Computed values

Calculations on Li2AuIn (F-43m) with DFT (r2SCAN) yield a density of 7.953 g/cm³, an average nearest-neighbor distance ⟨dNN⟩ of 2.806 Å, a cell parameter a of 6.479 Å and an average distance from the Au site to its 8 nearest neighbors of 2.806 Å. Experimentally, it has a = 6.466 Å (diffraction). With DFT (r2SCAN), we obtain for rhombohedral B2 Ca7 (#148) a density of 1.59 g/cm³, an E_hull (compound itself excluded from the hull) of 280 meV/atom, an atomisation energy per atom of 2.85 eV/atom and an electronic density of states at the Fermi level N(EF) of 0.68 per eV per atom. With DFT (r2SCAN), we obtain for monoclinic Al1 As2 Ga2 N1 (#8) a density of 5.010 g/cm³, an average nearest-neighbor distance ⟨dNN⟩ of 2.112 Å, a cell parameter a of 12.37 Å, a length of lattice vector b of 3.743 Å, a lattice parameter c of 5.201 Å and an angle between the a and c axes of the conventional cell of 114.6 °. With PBE0, we obtain for cubic Lu8 Nb1 O48 Ra16 Ta7 (#225) a density of 9.79 g/cm³ and an E_hull (compound itself excluded from the hull) of 0 meV/atom. With r2SCAN+U, we obtain for tetragonal Cr7 O48 Sb8 Sr16 Ti1 (#87) a density of 5.98 g/cm³, an E_hull (compound itself excluded from the hull) of 11 meV/atom and an electronic density of states at the Fermi level N(EF) of 0.06 per eV per atom. Calculations on Zr4SiN2H (Cmcm) with DFT (r2SCAN) yield a density of 6.42 g/cm³, an atomisation energy per atom of 6.23 eV/atom and an electronic density of states at the Fermi level N(EF) of 0.36 per eV per atom. With DFT (r2SCAN), we obtain for tetragonal Cr1 Ir1 Ni2 (#131) a density of 12.50 g/cm³, an E_hull (compound itself excluded from the hull) of 28 meV/atom, an atomisation energy per atom of 5.08 eV/atom and an electronic density of states at the Fermi level N(EF) of 0.85 per eV per atom. Calculations on Zn₃₅.₃In₁₁.₈O₅₂.₉ glass with r2SCAN+rVV10 (remark: a learned potential made the glass) yield a density of 5.979 g/cm³, a Young's modulus of 98.7 GPa, an average number of nearest neighbors per cation of 4.45, a bond length (mean) of 2.035 Å and a formation energy of -1.60 eV/atom. Calculations on Cr3B2 (P4/mbm) (no spin) with DFT (r2SCAN) yield a density of 6.71 g/cm³, an atomisation energy per atom of 4.87 eV/atom and an electronic density of states at the Fermi level N(EF) of 0.719 per eV per atom. In experiments on Cr3B2 (phase not stated), the density is 6.1 g/cm³. Calculations on orthorhombic Br2 H1 Sc1 (#71) with DFT (r2SCAN) yield a density of 3.42 g/cm³, an E_hull (compound itself excluded from the hull) of 98 meV/atom and an atomisation energy per atom of 3.67 eV/atom. With DFT (r2SCAN), we obtain for trigonal Co6 H1 (#162) a density of 8.94 g/cm³, an atomisation energy per atom of 4.34 eV/atom and an electronic density of states at the Fermi level N(EF) of 0.64 per eV per atom. Calculations on rhombohedral Cu2 H12 Li4 Ni1 Pd1 (#166) with DFT (r2SCAN) yield a density of 3.67 g/cm³, an E_hull (compound itself excluded from the hull) of 41 meV/atom, an atomisation energy per atom of 2.75 eV/atom and an electronic density of states at the Fermi level N(EF) of 0.13 per eV per atom.